{"compound": "Ge4C", "space_group": "R-3m", "method": "PET-MAD-S 1.6 (machine-learned potential)", "volume [Å³/atom]": 18.3}
{"compound": "HfN", "space_group": "P-62m", "method": "SOGGA", "volume [Å³/atom]": 12.4, "experiment": "HfN (Fm-3m): volume 11.53 Å³/atom (diffraction)"}
{"compound": "ScSe3Si", "space_group": "R-3", "system": "electrons", "method": "r2SCAN+SOC", "Seebeck coefficient at 900 K (doping 1e+18 per cm³) [μV/K]": -729, "Seebeck coefficient at 900 K (doping 1e+19 per cm³) [μV/K]": -536, "Seebeck coefficient at 900 K (doping 1e+20 per cm³) [μV/K]": -338, "Seebeck coefficient at 900 K (doping 1e+21 per cm³) [μV/K]": -143}
{"compound": "Al2FeInRh4", "space_group": "P4/mmm", "method": "r²SCAN", "remark": "not the ground state", "net moment [μB/atom]": 0.56}
{"compound": "β-InSe", "system": "+2% (0001) biaxial strain", "method": "r2SCAN+D3(BJ)", "calculated band gap [eV]": 0.49, "experiment": "unstrained InSe (P63/mmc): band gap 1.34 eV (single crystal, 17 K, optical absorption edge)"}
{"compound": "GaRh5Zn6", "space_group": "Immm", "method": "r²SCAN", "mean Bader basin volume (Rh) [Å³]": 16.7, "mean Bader basin volume (Zn) [Å³]": 10.9, "mean Bader basin volume (Ga) [Å³]": 13.6}
{"compound": "B2Co2Dy", "space_group": "I4/mmm", "method": "r²SCAN", "vibrational free energy (50 K) [meV/atom]": 64, "vibrational free energy (100 K) [meV/atom]": 62, "vibrational free energy (200 K) [meV/atom]": 52, "vibrational free energy (298 K) [meV/atom]": 35, "vibrational free energy (600 K) [meV/atom]": -54, "vibrational free energy (1000 K) [meV/atom]": -229}
{"compound": "HfRu3TaTi", "space_group": "P3m1", "method": "SOGGA", "calculated band gap [eV]": 0.00}
{"compound": "CoFeSe3", "space_group": "Cmc21", "method": "GGA-PBEsol", "remark": "doubtful", "density of states within about 0.2 eV of the Fermi level [states/eV per atom]": 0.484}
{"compound": "Na8Si7O18", "space_group": "R-3c", "method": "r²SCAN", "remark": "without LO-TO splitting", "top optical phonon [cm-1]": 1150}
{"compound": "BIr", "space_group": "P-6m2", "method": "HSE", "lowest optical phonon at the zone centre (negative if imaginary) [cm⁻¹]": 404.5}
{"compound": "Hf2NiZn3", "space_group": "Pmm2", "method": "r²SCAN", "elastic constant (C44) [GPa]": 60.3, "elastic constant (C55) [GPa]": 63.0, "elastic constant (C66) [GPa]": 70.2}
{"compound": "monoclinic AlNbO4", "system": "point defect Vac_Nb", "method": "r2SCAN with HSE06 band edges", "transition level above valence band (+3/+2) [eV]": 0.57, "transition level below conduction band (+3/+2) [eV]": 4.54, "transition level above valence band (+2/0) [eV]": 1.21, "transition level below conduction band (+2/0) [eV]": 3.91, "transition level above valence band (0/-1) [eV]": 1.90, "transition level below conduction band (0/-1) [eV]": 3.22}
{"compound": "Ca3STe2", "space_group": "P-3m1", "method": "r2SCAN+SOC", "undoped Seebeck coefficient (900 K) [μV/K]": -257}
{"compound": "ZrAl3-type MnPd3", "system": "at 600 kelvin", "method": "r²SCAN", "cubic forces at classical thermal displacements percent of harmonic": 25, "four phonon percent of heat carrying phonons scattering": 13, "tunnelling percent of conductivity": 16}
{"compound": "Mg3S2Se", "space_group": "Immm", "system": "electrons", "method": "HSE06+SOC", "Seebeck coefficient at 300 K (doping 1e+18 per cm³) [μV/K]": -443, "Seebeck coefficient at 300 K (doping 1e+19 per cm³) [μV/K]": -250, "Seebeck coefficient at 300 K (doping 1e+20 per cm³) [μV/K]": -91, "Seebeck coefficient at 300 K (doping 1e+21 per cm³) [μV/K]": -23}
{"compound": "CuSe3SrY", "space_group": "Cmcm", "method": "r2SCAN+SOC", "undoped conductivity over relaxation time (600 K) [×10¹⁸ per Ω m s]": 1.3e-05, "undoped conductivity over relaxation time (900 K) [×10¹⁸ per Ω m s]": 0.0017}
{"compound": "MnNiZn2", "space_group": "Fm-3m", "method": "r²SCAN", "electrons per atom (filled shells, Mn 3d)": 5.8, "band centre from the Fermi level (filled shells, Mn 3d) [eV]": -3.08, "electrons per atom (filled shells, Ni 3d)": 9.0, "band centre from the Fermi level (filled shells, Ni 3d) [eV]": -1.79, "electrons per atom (filled shells, Zn 3d)": 10, "band centre from the Fermi level (filled shells, Zn 3d) [eV]": -7.53}
{"compound": "Cs2CuI6Pu", "space_group": "C2/m", "method": "r2SCAN+U", "sizes of spin moments (with spin-orbit coupling, Pu) [μB]": 4.76}
{"compound": "LaMgCu17", "space_group": "R3m", "method": "r²SCAN", "states at the Fermi level [per eV per atom]": 0.31}
{"compound": "Al4BaF4O16Sr11", "space_group": "P422", "method": "r2SCAN+SOC", "r2SCAN gap with the coupling [eV]": 5.10}
{"compound": "CoLiO4Sb", "space_group": "Imma", "method": "r2SCAN+U+rVV10", "energy of formation [eV/atom]": -1.73}
{"compound": "CrMn3", "space_group": "P4/mmm", "method": "r²SCAN", "log moment slope with log volume": 0.67, "hydrostatic bulk modulus [GPa]": 82.4}
{"compound": "wurtz-stannite Ag2CdS4Sn", "system": "electrons", "method": "r2SCAN+SOC", "remark": "The undoped crystal's own electrons and holes change the coefficient by 10 μV/K or more up to 10¹⁸ per cm³ at 900 K, and the second set's often at heavier doping and lower temperature too. Those values hang on the gap, and on giving electrons and holes the same relaxation time. r2SCAN usually makes a gap too narrow. HSE06 gives these bands a gap of 1.41 eV", "Seebeck coefficient at 600 K (doping 1e+18 per cm³) [μV/K]": -343, "Seebeck coefficient at 600 K (doping 1e+19 per cm³) [μV/K]": -163, "Seebeck coefficient at 600 K (doping 1e+20 per cm³) [μV/K]": -54}
{"compound": "MgPbSSe", "space_group": "R3m", "method": "TASK", "calculated smallest direct gap [eV]": 2.207}
{"compound": "chalcopyrite GeP2Zn", "method": "LDA", "volume [Å³/atom]": 19.2, "experiment": "volume 20.05 Å³/atom (diffraction)"}
{"compound": "A15 W(110)/cubic ZnTe(110)", "method": "r2SCAN+rVV10", "shortest distance across [Å]": 2.58, "interface dipole [eV]": 0.41}
{"compound": "IrMnO6Sr", "space_group": "P312", "method": "r2SCAN+U", "largest spin moment within a sphere [μB]": 2.58}
{"compound": "AlNi3O6", "space_group": "R3", "method": "r²SCAN", "density [g/cm³]": 5.61, "cohesive energy [eV/atom]": 5.05, "states at Fermi level [per eV per atom]": 0.39}
{"compound": "AuSe2Y3", "space_group": "Immm", "method": "r2SCAN+rVV10", "states at Fermi level with spin-orbit coupling [per eV per atom]": 0.71}
{"compound": "ZrW3CrN5", "space_group": "R3m", "system": "on the lattice of ZrNb3CrN5", "method": "r²SCAN", "mean distance to the nearest neighbour [Å]": 2.108, "mean distance from the W site to its 6 nearest neighbours [Å]": 2.213}
{"compound": "AsAuCa", "space_group": "P63mc", "method": "GGA-PBEsol", "lattice constant a [Å]": 4.387, "lattice constant c [Å]": 7.818, "density [g/cm³]": 7.953, "mean distance to the nearest neighbour [Å]": 2.736, "shortest distance from Au to another atom [Å]": 2.542}